crystal & symmetry & measured & method & plasma frequency ωp [eV] & square root of the mean-square Fermi velocity [×10⁵ m/s] & electrical resistivity times electron MFP [×10⁻¹⁶ Ω m²] & minimum plasma frequency [eV] & Drude plasma energy (maximum over directions) [eV] & ρλ along the most favorable axis [×10⁻¹⁶ Ω m²] \\
\hline
AgAu & I41/amd & Au0.5Ag0.5 (alloy, Fm-3m): plasma energy 9.02 eV (film, Drude term of a Drude plus two-critical-point model) & DFT (r2SCAN) & 8.38 & 13.5 & 9.66 & 8.11 & 8.90 & 8.45 \\
Mg2Ni3Cu & #166 & - & DFT (r2SCAN) & 4.77 & 4.04 & 9.15 & 4.58 & 4.87 & 8.66 \\